First-principles data

orthorhombic BaYAuSi3 (space group Fmmm, No. 69) by DFT-r2SCAN -> electric field gradient V_zz at Ba 1.94 ×10²¹ V/m², asymmetry parameter of the electric field gradient at Ba 0.29, magnitude of C_Q(Ba) 11.1 MHz, highest Ba NQR frequency 5.61 MHz, electric field gradient V_zz at Y -1.01 ×10²¹ V/m²
Ba2Y2Bi2S (space group I4/mmm) by r2SCAN+rVV10 -> electric field gradient V_zz at Bi -9.58 ×10²¹ V/m², asymmetry parameter of the electric field gradient at Bi 0.00, magnitude of C_Q(Bi) 97.7 MHz, highest Bi NQR frequency 16.3 MHz, electric field gradient V_zz at S 2.32 ×10²¹ V/m², asymmetry parameter of the electric field gradient at S 0.00
tetragonal AgAuZn2 (space group P4/mmm, No. 123) by DFT-r2SCAN -> electric field gradient V_zz at Ag 1.66 ×10²¹ V/m², asymmetry parameter of the electric field gradient at Ag 0.00, electric field gradient V_zz at Zn -0.91 ×10²¹ V/m², asymmetry parameter of the electric field gradient at Zn 0.84, magnitude of C_Q(Zn) 2.68 MHz, highest Zn NQR frequency 0.728 MHz
orthorhombic SrCaAu (space group Pnma, No. 62) by DFT-r2SCAN -> electric field gradient V_zz at Sr 2.64 ×10²¹ V/m², asymmetry parameter of the electric field gradient at Sr 0.16, magnitude of C_Q(Sr) 19.4 MHz, highest Sr NQR frequency 3.23 MHz, electric field gradient V_zz at Ca 0.85 ×10²¹ V/m², asymmetry parameter of the electric field gradient at Ca 0.88
triclinic Ra2Cu2VF12 (space group P-1, No. 2) by r2SCAN+U -> electric field gradient V_zz at V 7.19 ×10²¹ V/m², asymmetry parameter of the electric field gradient at V 0.46, magnitude of C_Q(V) 9.03 MHz, highest V NQR frequency 1.89 MHz
triclinic K2CuSbCl6 (space group P1, No. 1) by r2SCAN+rVV10 -> electric field gradient V_zz at Cu 2.17 ×10²¹ V/m², asymmetry parameter of the electric field gradient at Cu 0.81, magnitude of C_Q(Cu) 11.5 MHz, highest Cu NQR frequency 6.37 MHz, electric field gradient V_zz at Sb -5.95 ×10²¹ V/m², asymmetry parameter of the electric field gradient at Sb 0.48
orthorhombic perovskite SrZrO3 (space group Pnma, No. 62) by DFT-r2SCAN -> electric field gradient V_zz at Sr -4.57 ×10²¹ V/m², asymmetry parameter of the electric field gradient at Sr 0.44, magnitude of C_Q(Sr) 33.7 MHz, highest Sr NQR frequency 5.53 MHz, electric field gradient V_zz at Zr 1.22 ×10²¹ V/m², asymmetry parameter of the electric field gradient at Zr 0.41 [experiment: field gradient asymmetry = 0.62 (for Sr, by nuclear magnetic resonance), quadrupole coupling = 31.2 MHz (for Sr, for ⁸⁷Sr, by nuclear magnetic resonance)]
monoclinic Hf2CuGa2 (space group C2/m, No. 12) by DFT-r2SCAN -> electric field gradient V_zz at Cu 1.71 ×10²¹ V/m², asymmetry parameter of the electric field gradient at Cu 0.03, magnitude of C_Q(Cu) 9.11 MHz, highest Cu NQR frequency 4.55 MHz
PrRu4Sb12 (space group Im-3) by DFT-r2SCAN -> electric field gradient V_zz at Pr 0.00 ×10²¹ V/m², electric field gradient V_zz at Ru 5.73 ×10²¹ V/m², asymmetry parameter of the electric field gradient at Ru 0.00, magnitude of C_Q(Ru) 63.8 MHz, highest Ru NQR frequency 19.1 MHz, electric field gradient V_zz at Sb -19.1 ×10²¹ V/m²
NaAgPbBr4 (space group Imma) by r2SCAN+rVV10 -> electric field gradient V_zz at Na 0.28 ×10²¹ V/m², asymmetry parameter of the electric field gradient at Na 0.23, magnitude of C_Q(Na) 0.692 MHz, highest Na NQR frequency 0.349 MHz, electric field gradient V_zz at Ag -5.19 ×10²¹ V/m², asymmetry parameter of the electric field gradient at Ag 0.30
tetragonal Ca2MgIr3Si4 (space group P-4m2, No. 115) by DFT-r2SCAN -> electric field gradient V_zz at Ca 1.57 ×10²¹ V/m², asymmetry parameter of the electric field gradient at Ca 0.33, magnitude of C_Q(Ca) 1.55 MHz, highest Ca NQR frequency 0.328 MHz, electric field gradient V_zz at Mg 1.11 ×10²¹ V/m², asymmetry parameter of the electric field gradient at Mg 0.00
rhombohedral La8PdAs3Te4 (space group R-3m, No. 166) by r2SCAN+rVV10 -> electric field gradient V_zz at As -1.20 ×10²¹ V/m², asymmetry parameter of the electric field gradient at As 0.89, magnitude of C_Q(As) 9.02 MHz, highest As NQR frequency 5.08 MHz
tetragonal C14H18Cl2HgN2 (space group P-4b2, No. 117) by r2SCAN+rVV10 -> electric field gradient V_zz at N -5.30 ×10²¹ V/m², magnitude of C_Q(N) 2.62 MHz, highest N NQR frequency 2.10 MHz, electric field gradient V_zz at Cl -5.90 ×10²¹ V/m², asymmetry parameter of the electric field gradient at Cl 0.01
La6CN2F3 (space group C2/m) by DFT-r2SCAN -> electric field gradient V_zz at C 0.44 ×10²¹ V/m², asymmetry parameter of the electric field gradient at C 0.05, electric field gradient V_zz at N -0.53 ×10²¹ V/m², asymmetry parameter of the electric field gradient at N 0.88, magnitude of C_Q(N) 0.263 MHz, highest N NQR frequency 0.255 MHz
monoclinic Na3PuV2S6 (space group C2/m, No. 12) by DFT-r2SCAN -> electric field gradient V_zz at V -0.38 ×10²¹ V/m², asymmetry parameter of the electric field gradient at V 0.34, magnitude of C_Q(V) 0.474 MHz, highest V NQR frequency 0.100 MHz
trigonal La2PdPt3Ga2 (space group P3m1, No. 156) by DFT-r2SCAN -> electric field gradient V_zz at Pd 6.49 ×10²¹ V/m², asymmetry parameter of the electric field gradient at Pd 0.00, magnitude of C_Q(Pd) 104 MHz, highest Pd NQR frequency 31.1 MHz
rhombohedral Sr2MnPdO6 (space group R-3, No. 148) by r2SCAN+U -> electric field gradient V_zz at Sr 3.03 ×10²¹ V/m², asymmetry parameter of the electric field gradient at Sr 0.00, magnitude of C_Q(Sr) 22.3 MHz, highest Sr NQR frequency 3.72 MHz, electric field gradient V_zz at Mn -0.168 ×10²¹ V/m², asymmetry parameter of the electric field gradient at Mn 0.00
RhPd14Sn (space group Amm2) by DFT-r2SCAN -> electric field gradient V_zz at Rh 3.76 ×10²¹ V/m², asymmetry parameter of the electric field gradient at Rh 0.59, electric field gradient V_zz at Sn -2.51 ×10²¹ V/m², asymmetry parameter of the electric field gradient at Sn 0.70
rhombohedral YSc2MgCu4 (space group R-3m, No. 166) by DFT-r2SCAN -> electric field gradient V_zz at Mg -0.12 ×10²¹ V/m², asymmetry parameter of the electric field gradient at Mg 0.00, magnitude of C_Q(Mg) 0.560 MHz, highest Mg NQR frequency 0.168 MHz
rhombohedral NaTlSr2Cl6 (space group R3, No. 146) by r2SCAN+rVV10 -> electric field gradient V_zz at Na 0.121 ×10²¹ V/m², asymmetry parameter of the electric field gradient at Na 0.00, magnitude of C_Q(Na) 0.305 MHz, highest Na NQR frequency 0.153 MHz, electric field gradient V_zz at Tl 6.65 ×10²¹ V/m², asymmetry parameter of the electric field gradient at Tl 0.00
orthorhombic V6PtGa (space group Amm2, No. 38) by DFT-r2SCAN -> electric field gradient V_zz at Ga -1.11 ×10²¹ V/m², asymmetry parameter of the electric field gradient at Ga 0.14, magnitude of C_Q(Ga) 4.58 MHz, highest Ga NQR frequency 2.30 MHz
orthorhombic SrLaAuSi3 (space group Fmmm, No. 69) by DFT-r2SCAN -> electric field gradient V_zz at Sr -1.71 ×10²¹ V/m², asymmetry parameter of the electric field gradient at Sr 0.89, magnitude of C_Q(Sr) 12.6 MHz, highest Sr NQR frequency 1.96 MHz, electric field gradient V_zz at La 3.00 ×10²¹ V/m², asymmetry parameter of the electric field gradient at La 0.56
LiTh2Si2 (space group P4/mbm) by DFT-r2SCAN -> electric field gradient V_zz at Li 0.01 ×10²¹ V/m², electric field gradient V_zz at Th 31.0 ×10²¹ V/m², asymmetry parameter of the electric field gradient at Th 0.26, magnitude of C_Q(Th) 2331 MHz, highest Th NQR frequency 690 MHz, electric field gradient V_zz at Si -2.44 ×10²¹ V/m²
rhombohedral Sr3Cu2Ga7 (space group R-3m, No. 166) by DFT-r2SCAN -> electric field gradient V_zz at Cu -0.58 ×10²¹ V/m², asymmetry parameter of the electric field gradient at Cu 0.00, magnitude of C_Q(Cu) 3.09 MHz, highest Cu NQR frequency 1.55 MHz
tetragonal Sr2Pd4CuSi3 (space group P-4m2, No. 115) by DFT-r2SCAN -> electric field gradient V_zz at Sr -1.37 ×10²¹ V/m², asymmetry parameter of the electric field gradient at Sr 0.44, magnitude of C_Q(Sr) 10.1 MHz, highest Sr NQR frequency 1.66 MHz, electric field gradient V_zz at Cu 2.30 ×10²¹ V/m², asymmetry parameter of the electric field gradient at Cu 0.00
tetragonal Ca2Zn4Ga3Sn (space group P-4m2, No. 115) by DFT-r2SCAN -> electric field gradient V_zz at Ca 1.31 ×10²¹ V/m², asymmetry parameter of the electric field gradient at Ca 0.20, magnitude of C_Q(Ca) 1.30 MHz, highest Ca NQR frequency 0.277 MHz, electric field gradient V_zz at Sn -11.1 ×10²¹ V/m², asymmetry parameter of the electric field gradient at Sn 0.00
Ra2AuInO4 (space group P4/mmm) by DFT-r2SCAN -> electric field gradient V_zz at Ra 27.7 ×10²¹ V/m², asymmetry parameter of the electric field gradient at Ra 0.00, electric field gradient V_zz at In 17.6 ×10²¹ V/m², asymmetry parameter of the electric field gradient at In 0.00, magnitude of C_Q(In) 329 MHz, highest In NQR frequency 54.8 MHz
trigonal MnGeTeO6 (space group P-31c, No. 163) by r2SCAN+U -> electric field gradient V_zz at Mn -0.91 ×10²¹ V/m², asymmetry parameter of the electric field gradient at Mn 0.00, magnitude of C_Q(Mn) 7.24 MHz, highest Mn NQR frequency 2.17 MHz, electric field gradient V_zz at Ge 2.09 ×10²¹ V/m², asymmetry parameter of the electric field gradient at Ge 0.00
orthorhombic Mg2NiRuSb2 (space group Ibam, No. 72) by DFT-r2SCAN -> electric field gradient V_zz at Sb -14.9 ×10²¹ V/m², asymmetry parameter of the electric field gradient at Sb 0.11, magnitude of C_Q(Sb) 195 MHz, highest Sb NQR frequency 58.4 MHz
Ba4SnSb (space group I41/amd) by DFT-r2SCAN -> electric field gradient V_zz at Ba -1.72 ×10²¹ V/m², asymmetry parameter of the electric field gradient at Ba 0.71, magnitude of C_Q(Ba) 9.83 MHz, highest Ba NQR frequency 5.31 MHz, electric field gradient V_zz at Sn 0.27 ×10²¹ V/m², asymmetry parameter of the electric field gradient at Sn 0.00
hexagonal LaMgZn4 (space group P6/mmm, No. 191) by DFT-r2SCAN -> electric field gradient V_zz at La -3.45 ×10²¹ V/m², asymmetry parameter of the electric field gradient at La 0.00, magnitude of C_Q(La) 17.2 MHz, highest La NQR frequency 3.68 MHz, electric field gradient V_zz at Mg -0.32 ×10²¹ V/m², asymmetry parameter of the electric field gradient at Mg 0.00
CsCu2F4 (space group C2/c) by r2SCAN+U -> electric field gradient V_zz at Cs -2.62 ×10²¹ V/m², asymmetry parameter of the electric field gradient at Cs 0.53, magnitude of C_Q(Cs) 0.217 MHz, highest Cs NQR frequency 0.045 MHz